compound; symmetry; system; observed; method; remark; result
cubic barium plutonate; -; -; BaPuO3 (Pnma): volume 16.84 Å³/atom (diffraction); OFR2; -; volume per atom 16.5 Å³ per atom
Rh3O5(OH); Pmn21; -; -; r²SCAN; -; B_0 216 GPa
quartz-structured SiO2(0001)/TiAl(101) interface; -; -; -; r2SCAN+rVV10; this method failed its lab check; "work of separation W_sep 0.26 J m⁻²; work of adhesion (lesser of the work of separation and twice the metal surface energy) 0.26 J m⁻²; equilibrium wetting angle θ_eq 151 deg"
HfVB4; P6/mmm; dilute solid solution of tin; -; PBEsol; -; "solution energy of Sn on the Hf site 3.74 eV; enthalpy of solution of Sn substituting for Hf at the solubility limit 3.74 eV; misfit volume of substitutional tin on the hafnium sublattice 2.8 Å^3"